Calculated properties

At the r2SCAN level, BaIr2Al3 (Cmcm) shows an interband imaginary permittivity ε″ at 0.5 eV of 51, an interband imaginary permittivity ε″ at 0.75 eV of 52, an interband imaginary permittivity ε″ at 1 eV of 34, an interband imaginary permittivity ε″ at 1.25 eV of 29, an interband imaginary permittivity ε″ at 1.5 eV of 20 and an interband imaginary permittivity ε″ at 2 eV of 11.
Experiment gives unstrained Ba3Cr2O8 (hexagonal, R-3m) a density of 5.25 g/cm³ (298 K). Experiment gives unstrained Ba3Cr2O8 (R-3m) a = 5.757, c = 21.388 Å (diffraction). At the r2SCAN level, Ba<sub>3</sub>Cr<sub>2</sub>O<sub>8</sub> (R-3m) (+2.25% biaxial strain in the (10-10) plane) shows a lattice parameter a of 5.683 Å, a lattice parameter c of 21.86 Å, a ρ of 5.136 g/cm3, an average nearest-neighbor distance of 1.931 Å, a minimum first-shell distance around Ba of 2.672 Å and a longest center-to-vertex distance in the Ba coordination polyhedron of 2.980 Å.